Formula; Space group; Case; measured; Method; Remark; Result
CrCaNaO3; Fddd; -; -; r²SCAN+U; -; "mass per unit volume 4.07 g/cm³; energy relative to the most stable decomposition products 97 meV atom⁻¹"
fcc Cu; -; -2.4% isotropic strain within the (001) plane; unstrained Cu (Fm-3m): volume 11.81 Å³/atom (diffraction); GGA-PBEsol; -; atomic volume 11.1 Å³ per atom
Fe4ZrScSi4; P4/mmm; -; -; r²SCAN; -; atomic volume 14.3 Å³ per atom
Cs2YbI2Br2; Cmmm; (131) surface; -; r²SCAN+rVV10; may be polar; surface energy γ 0.36 J/m^2